DFT results

1. Ru<sub>3</sub>Al<sub>2</sub>B<sub>2</sub> (Cmmm): DFT (r2SCAN) DOS within ~0.2 eV of E<sub>F</sub> 0.357 states/eV per atom
2. ScAuAg (I4mm), -1% [110] uniaxial strain: DFT (PBEsol) DOS within ~0.2 eV of E<sub>F</sub> 0.364 states/eV per atom, Fermi-surface average of v<sub>F</sub> 5.467 10⁵ m/s, E(ε) − E(0) 1.134 meV/atom, axial stress under uniaxial loading (tensile positive) -1.976 GPa
3. Ba<sub>2</sub>PrRuO<sub>6</sub> (P4/mmm): HLE17 DOS within ~0.2 eV of E<sub>F</sub> 0.410 states/eV per atom, spin polarization around the Fermi energy -4.02 %, largest local spin magnetic moment μ<sub>spin</sub> 1.993 μB; vs lab value: Ba2PrRuO6 (P21/c): ordered moment = 2.2 μB (for Pr, give or take 0.1, at 7 K, by neutron diffraction)
4. CuPt<sub>3</sub> (Pmmm): DFT (PBEsol) DOS within ~0.2 eV of E<sub>F</sub> 1.342 states/eV per atom, Fermi-surface average of v<sub>F</sub> 2.729 10⁵ m/s, polycrystalline shear modulus in the Voigt-Reuss-Hill approximation 66.26 GPa, polycrystalline Young's modulus (Hill) 183.0 GPa, Poisson's ratio (Hill) 0.381, polycrystalline longitudinal elastic wave velocity v<sub>l</sub> 4.271 km s⁻¹